Simulation summary

Measurements on AuZn (Pm-3m) find a bulk modulus of 138.4 GPa (single crystal, from measured elastic constants). At the r2SCAN level, AuZn in P21/m shows a bulk modulus K of 131 GPa.
According to r²SCAN+rVV10, triclinic Pr(NO$_3$)$_3$·6H$_2$O in P$\bar{1}$, no. 2 has a 2p-projected electron count per N site in the occupied bands of 1.8, a VBM-referenced center of mass of the occupied N 2p partial DOS of -7.63 eV, a 1s-projected electron count per H site in the occupied bands of 0.4, a VBM-referenced center of mass of the occupied H 1s partial DOS of -6.63 eV, a 5d-projected electron count per Pr site in the occupied bands of 1.1 and a VBM-referenced center of mass of the occupied Pr 5d partial DOS of -3.50 eV.